Simulation summary

PET-OMat-S+D3(BJ) (machine-learned potential) gives Ba4CaS5 (space group I4/mmm, no. 139) a ΔE_f of -2.19 eV per atom.
r²SCAN gives Mn2ZnN (space group Cmcm, no. 63) a compression modulus of 102 GPa.
r2SCAN+U predicts that YCrTeO6 (space group P-31c, no. 163) has a ΔE_f of -2.41 eV per atom.
r2SCAN+rVV10 predicts that Ba2ZnAs2 (space group Cmc21, no. 36) has an energy above the hull (EAH) of 38 meV atom⁻¹, an E_coh of 3.59 eV per atom and a theoretical density of 5.16 g/cm³.
DFT-LDA predicts that Sb2Te3 (space group R-3m, no. 166) has a ΔE_f of -0.12 eV per atom. Measurements on it find a formation enthalpy of -59.05 kJ/mol (powder, 298 K, EMF with glycerol electrolyte).
GGA-PBEsol predicts that MgTiCuZn (space group F-43m) has a lowest q = 0 optical phonon frequency ν_opt (minus sign if imaginary) of 128.5 cm^-1, an EPC constant λ of 0.283 and a mean free path l_e of conduction electrons at 300 K of 6.547 nm.
HSE gives KB3S5 (space group P1, no. 1) a cell volume per atom of 21.3 A^3/atom.
r2SCAN+rVV10 gives K2MnP2S7 (space group P-1, no. 2) a barycentre of the filled part of the S 3p band referenced to the valence band edge E_v of -2.66 eV.
r²SCAN predicts that Y3CoGa3Si2 (space group P-62m, no. 189) has a Co–Ga nearest-neighbor distance of 2.61 Å, a Ga–Si nearest-neighbor distance of 2.69 Å and an Y–Co nearest-neighbor distance of 2.75 Å.
PET-OMat-S (machine-learned potential) gives Ti2Co4IrPt (space group P4/mmm, no. 123) ((1+1) SL) a ΔE_f of -0.48 eV per atom.
r2SCAN+U predicts that Ac2FePuO8 (space group P-1) has an absolute local spin moment on Fe including SOC of 2.56 Bohr magnetons, an absolute local spin moment on Pu including SOC of 0.94 Bohr magnetons and a total spin magnetization with SOC of 3.93 μB per formula unit.
r2SCAN+U gives BiFeIn2O6 (space group R3, no. 146) (temperature: 600 K) a lattice thermal conductivity κ_L of 2.3 W m⁻¹ K⁻¹, a lattice thermal conductivity κ_l in the absence of isotopic disorder of 2.3 W m⁻¹ K⁻¹, a κ_ph with boundary scattering for 100 nm grains of 1.9 W m⁻¹ K⁻¹, a thermal diffusivity of the lattice of 0.76 mm²/s, an isochoric volumetric heat capacity of 3.03 MJ/(m³ K) and a heat-capacity-weighted anharmonic phonon linewidth as a percentage of frequency of 7.4.